Computed values

| Formula | Space group | Case | Functional | Result |
|---|---|---|---|---|
| Ni5SbZr | P4/mmm, tetragonal | - | r2SCAN | states at Fermi level with spin-orbit coupling 0.49 per eV per atom |
| Ag2GaInSe2Te2(100) surface | C2, monoclinic | 12.5 Å thick | r2SCAN | surface ionization energy 5.56 eV |
| AlCrSe3 | Cmc2_1, orthorhombic | - | HSE06 | calculated least direct gap 1.63 eV |
| SrC4O4·3H2O | P-1, triclinic | - | r2SCAN+rVV10 | bulk over shear modulus 2.98; longitudinal sound speed 5.17 km/s; transverse sound speed 2.49 km/s; mean sound speed 2.80 km/s; Debye temperature 390 K; minimum lattice thermal conductivity 1.2 W/(m K) |
| Lu2MgS4 | Fd-3m | - | an estimate of Ce³⁺'s light (PBEsol ΔSCF and a learned potential's force constants) | estimated Stokes shift of Ce³⁺ 0.35 eV; estimated width of each of Ce³⁺'s two emission bands at 300 K 234 meV |
| GaMgPt6 | P4/mmm, tetragonal | - | r2SCAN | states at Fermi level with spin-orbit coupling 0.74 per eV per atom |
| Ba2Se2SnTe2 | P2_1/m, monoclinic | - | r2SCAN+rVV10 | calculated band gap 1.03 eV |
| O6PoRa2Sr | R-3, rhombohedral | - | r2SCAN | mean Bader charge (Ra) 1.63 e; mean Bader charge (Sr) 1.60 e; mean Bader charge (Po) 2.98 e; mean Bader charge (O) -1.31 e |